Simulation summary

triclinic Zr2ON2 (space group #1) by r2SCAN => elastic constant (C44) 101 GPa, elastic constant (C55) 96.6 GPa, elastic constant (C66) 96.8 GPa, elastic constant (C14) -0.2 GPa, elastic constant (C15) 0.7 GPa, elastic constant (C16) 0.6 GPa
orthorhombic RhBaP (space group #64) by r2SCAN => electrons per atom (filled shells, Ba 5p) 6.0, band centre from the Fermi level (filled shells, Ba 5p) -13.87 eV, electrons per atom (filled shells, Rh 4d) 8.5, band centre from the Fermi level (filled shells, Rh 4d) -2.94 eV, electrons per atom (filled shells, P 3p) 4.0, band centre from the Fermi level (filled shells, P 3p) -3.64 eV
tetragonal WZn3N4 (space group #121) by HSE12s => computed band gap 3.46 eV; vs measured: WZn3N4 (Pmn21): band gap 4.0 eV (powder, diffuse reflectance)
cubic AgPtMg2 (space group #225) by r2SCAN => states at the Fermi level per eV per atom of its element (Pt 5d) 0.19, states at the Fermi level per eV per atom of its element (Ag 4d) 0.032